Simulation summary

Task: estimate the r²SCAN+rVV10 result for La₄AuAsTe₂ (space group P2/m).
Answer: ω_p 2.07 eV, Fermi-surface rms average of v_F 2.72 ×10⁵ m/s, figure of merit ρ_0λ 33.6 ×10⁻¹⁶ Ω m², minimum plasma frequency 1.80 eV, largest principal plasma frequency 2.32 eV and ρλ along the most favorable axis 27.0 ×10⁻¹⁶ Ω m²

Q: What does r2SCAN meta-GGA give for Ce₂Ni₅Ga₅ (space group Pmmm)?
A: The incompressibility is 118 GPa.

In experiments on BaMoO4 (scheelite, tetragonal, I41/a), the formation enthalpy is -2.67 eV/atom (powder, 298.15 K, solution calorimetry).
Task: estimate the DFT (PBEsol) result for BaMoO₄ (space group I4₁/amd).
Answer: heat of formation -2.58 eV per atom

Task: estimate the r2SCAN meta-GGA result for Rb₂Al₂Si₃O₁₀ (space group Fdd2).
Answer: hole effective mass along the c axis 2.1 m0, effective mass of holes in the b direction 8.3 m0 and m_h* (∥ a) 9.2 m0